With r2SCAN, we obtain for SrAu2F8 in I422 (remark: signs depend on the cell's orientation) a piezoelectric modulus d14 of 0.9 pC/N.
With r2SCAN+rVV10, we obtain for Zr3SiO8 in I-42m a formation energy of -3.60 eV atom⁻¹.
Calculations on LuCuCd in P63/mmc with PET-MAD-S 1.6 (machine-learned potential) yield a minimum optical phonon frequency ω_min at the Γ point (imaginary modes negative) of 61.54 1/cm.
Calculations on K4ScNp3Se8 in R-3m with r2SCAN+rVV10 yield a number of electrons in occupied 4p states per Se atom of 4.8 and a Se 4p-band center vs. VBM (occupied states) of -2.89 eV.
Calculations on Cu3V4O12 in Cm with HSE06 yield a largest unsigned sphere-projected magnetic moment among copper sites of 0.72 μB and a largest unsigned sphere-projected magnetic moment among vanadium sites of 0.65 μB.
Calculations on Hf2NiRu in P4/mmm with r2SCAN yield a CIELAB lightness L* of 74, an a* of -1, a CIE b* of 4 and a chroma C* of 4.
With r2SCAN+rVV10, we obtain for the (10-11) surface of Mg3Pd4Al2 in P-3m1 (10.3 Å film) an E_vac − E_F of 4.01 eV.
Calculations on Bi2WO6 (bismuth tungstate) in Aea2 with HSE06 yield a volume of 14.1 Å^3/atom. In experiments on Bi2WO6 (Pca21), the volume is 13.53 Å³/atom (296 K, diffraction).